compound  space group  system  measured  theory  remark  result
Al2C2MoNb3  P3m1  vanadium atom occupying a Nb lattice site (site 1 of 3), 1 out of 12  -  WC  -  N(E) within ~0.4 eV of EF 0.417 states/eV per atom
K2NiF4-type O4Sr2V  -  biaxial ε∥ = +2%, (001) plane  O4Sr2V (I4/mmm): band gap = 0.2 eV (film, optical conductivity)  r2SCAN+rVV10  -  calculated energy band gap 0.00 eV
Al3LaRh  I4mm  -  -  r²SCAN  -  spectral reflectance R(λ) at 450 nm 49 %; spectral reflectance R(λ) at 550 nm 53 %; spectral reflectance R(λ) at 633 nm 57 %; spectral reflectance R(λ) at 650 nm 59 %
Sc3AuZn2  P-3m1  -  -  r²SCAN  -  EFG tensor eigenvalue Vzz for Zn 0.04 ×10²¹ V/m²
Sn2Se3 (tin sesquiselenide)  Pnma  (001) facet, t_film = 14.3 Å  -  GGA-PBEsol  -  surface ionization energy 4.95 eV
PrCd(110) (Pm-3m) deposited on zinc selenide (110) (F-43m)  -  -  -  r2SCAN+rVV10 with HSE06 band edges  this method failed a lab check: a barrier's change between two metals on one substrate; 4f levels left out  n-type SBH 0.534 eV; p-type SBH 1.81 eV
Au5O2Rb7  Immm  p-type conduction  -  r2SCAN + spin-orbit coupling  The undoped crystal's own electrons and holes change the coefficient by 10 μV/K or more up to 10¹⁸ per cm³ at 600 K and up to 10²⁰ at 900 K, and the second set's often at heavier doping and lower temperature too. Those values, of which some even have their sign reversed, hang on the gap, and on giving electrons and holes the same relaxation time. r2SCAN usually makes a gap too narrow  largest ratio of power factor to scattering time at 300 K 4.4 ×10¹⁰ W/(m K² s); largest ratio of power factor to scattering time at 600 K 4.2 ×10¹⁰ W/(m K² s); largest ratio of power factor to scattering time at 900 K 3.7 ×10¹⁰ W/(m K² s)
MgNb3S6  P6322  -  -  r²SCAN  -  superconducting energy gap 0.13 meV; relative spread of the superconducting gap 51 %; London penetration length 98 nm; SC coherence length (ξ) 390 nm; phonon-enhanced Sommerfeld coefficient 11 mJ/(K² mol of formula units); total DOS at the Fermi level (both spins) 0.34 per eV per atom
K2MoO6U  I4/mmm  -  -  r2SCAN+U  -  antiferromagnetic ordering temperature 98 K; T_MFA 121 K; Weiss constant θ -56 K; spin wave (SW) bandwidth WSW 36 meV; maximum magnon velocity v_max 16 km s⁻¹; lowest magnon propagation speed 14 km s⁻¹
Gd3Cu3Sb4  I-43d  -  -  r²SCAN  -  Weiss constant θ -44 K
Mn3N  P6_322  (11-21) facet, alternative termination  -  r²SCAN  -  surface energy σ 1.59 J m-2
H4Mg2Ru  Cmcm  for T = 300 K  -  r²SCAN  -  median mean free path of heat-carrying phonons 30 nm; median phonon group velocity (heat-carrying modes) 3.5 km s⁻¹
Cs2Hg3I8  Cm  -  -  HSE06+D3  it relaxed far from the starting structure  formation energy per atom -0.81 eV atom⁻¹
Co3Ir  P6_3/mmc  -  -  r²SCAN  -  average volume per atom 11.8 Å^3/atom
GeSbP  Pm  -  -  r2SCAN+rVV10  -  specific heat cv at 298 K 0.304 J/g·K
Ba2In2N4Sn  P4/mmm  -  -  r²SCAN  -  crystallographic density Dx 5.20 g/cm^3; energy relative to competing phases 155 meV atom⁻¹; cohesive energy Ec 3.82 eV atom⁻¹; density of states at the Fermi level 0.50 per eV per atom
Co5Zn4  I4/mmm  -  -  r²SCAN  -  saturation magnetisation μ_0M_s 0.86 T; electron spin polarisation at εF -46 %
Sr6CdHf(BO3)6  R-3  -  -  r²SCAN  -  static dielectric constant κ 11.9
CoTaW2  Fm-3m  -  -  PET-OMat-S (machine-learned potential)  not the ground state  polycrystalline longitudinal sound velocity 4.451 km s⁻¹; transverse acoustic velocity vT in polycrystalline form 2.173 km s⁻¹; θD from elastic constants 292.3 K
aluminum(111) (Fm-3m) deposited on calcium chloride (010) (Pnnm)  -  -  -  r2SCAN+rVV10 with HSE06 band edges  this method failed a lab check: a barrier's change between two metals on one substrate  n-type SBH 2.83 eV; p-type SBH 4.22 eV
C12H12Cl4Cu2N6  C2/c  -  -  r2SCAN+rVV10  -  EFG tensor eigenvalue Vzz for Cu -10.0 ×10²¹ V/m²; copper electric field gradient (EFG) asymmetry parameter 0.38; absolute value of the nuclear quadrupole coupling constant of copper 53.3 MHz; position of the highest-frequency peak in the copper NQR spectrum 27.3 MHz
C3HfN3Ti5  P4mm  neutral C on the N site (CN) (site 3 of 3), 48-atom host supercell  -  r²SCAN  -  mean outward displacement of first-shell atoms from the defect site -0.023 Å; maximum host-atom displacement 0.038 Å
CrO5W  P4/n  -  -  r2SCAN+U  -  formation energy per atom -2.02 eV atom⁻¹
Se5Te2Zn7  R3m  neutral Li at an interstitial site (Li_i), 42-atom host supercell, chemical potentials taken from the elemental phases  -  vdW-DF-C09  doubtful: it includes the strain energy of another functional's geometry  defect formation energy 0.27 eV